| formula | space group | system | functional | remark | result | lab value |
|---|---|---|---|---|---|---|
| triclinic C2H8ONI | P-1 | - | r2SCAN+rVV10 | - | ΔE(VB1–VB2) 0.04 eV | - |
| Ba2AuAs3 | Fmmm | - | r2SCAN+rVV10 | - | Ba 5d projected DOS at the Fermi level (states/eV per Ba atom) 0.16; Au 5d projected DOS at the Fermi level (states/eV per Au atom) 0.060; As 4s projected DOS at the Fermi level (states/eV per As atom) 0.049; As 4p projected DOS at the Fermi level (states/eV per As atom) 0.41 | - |
| tetragonal TiPb9O11 | P4 | - | r2SCAN+rVV10 | - | energy above the ground-state hull 64 meV/atom; atomisation energy per atom 4.58 eV per atom; calculated density 9.11 g/cm³; formation energy with SOC -1.420 eV per atom | - |
| Sr4GeTeBr2 | P2/m | - | r2SCAN+rVV10 | - | energy above the ground-state hull 36 meV/atom; atomisation energy per atom 3.81 eV per atom; calculated density 4.23 g/cm³; formation energy with SOC -1.639 eV per atom | - |
| orthorhombic PdK2P2 | Cmcm | hole-type charge carriers | r2SCAN + spin-orbit coupling | The undoped crystal's own electrons and holes change the coefficient by 10 μV/K or more up to 10¹⁸ per cm³ at 900 K, and the second set's often at heavier doping and lower temperature too. Those values hang on the gap, and on giving electrons and holes the same relaxation time. r2SCAN usually makes a gap too narrow. HSE06 gives these bands a gap of 1.77 eV | Seebeck coefficient S at T = 300 K and doping concentration 1e+18 cm⁻³ 655 μV/K; Seebeck coefficient S at T = 300 K and doping concentration 1e+19 cm⁻³ 456 μV/K; Seebeck coefficient S at T = 300 K and doping concentration 1e+20 cm⁻³ 257 μV/K; Seebeck coefficient S at T = 300 K and doping concentration 1e+21 cm⁻³ 48 μV/K | - |
| rhombohedral PtIr3B3 | R-3 | - | r²SCAN | - | stiffness matrix element C11 353 GPa; stiffness matrix element C12 231 GPa; stiffness matrix element C13 196 GPa; stiffness matrix element C33 229 GPa; stiffness matrix element C44 128 GPa; stiffness matrix element C14 3.4 GPa | - |
| AsPoBr | P3m1 | - | r2SCAN+rVV10 shifted to the HSE06 gap | - | computed optical absorption onset relative to Eg 0.07 eV; direct optical absorption onset E_onset at 10 μm⁻¹ 1.54 eV; direct absorption coefficient at 589 nm 36 per μm; ideal solar cell efficiency for a 0.5 μm thick absorber with direct absorption only 13.7 % | - |
| C10H7N3O5Zn | Cc | - | r2SCAN+rVV10 | - | ΔE(VB1–VB2) 0.00 eV | - |
| monoclinic SnMgLa2O6 | P2_1/c | - | r²SCAN | - | average frequency weighted by the La partial VDOS 131 cm^-1; average frequency weighted by the Mg partial VDOS 331 cm^-1; average frequency weighted by the Sn partial VDOS 222 cm^-1; average frequency weighted by the O partial VDOS 395 cm^-1 | - |
| monoclinic BaH2S4 | P2_1 | - | rev-vdW-DF2 | - | interlayer sliding barrier 12.66 meV Å⁻²; interlayer sliding barrier (at the harder gap if there are two) 12.66 meV Å⁻² | - |
| orthorhombic MgB2C2 | Pnnm | neutral missing boron atom, periodic cell with 60 atoms | LDA | - | net μ_spin per cell 1 μB; maximum site-projected spin moment 0.183 μB | - |
| tetragonal AlLiSe2 | I-42d | uniaxially strained by -0.8% along [100] | DD-RSH-CAM | - | computed VBM–CBM gap 4.6 eV | unstrained AlLiSe2 (Pna21): band gap 3.6 eV (powder, optical band gap) |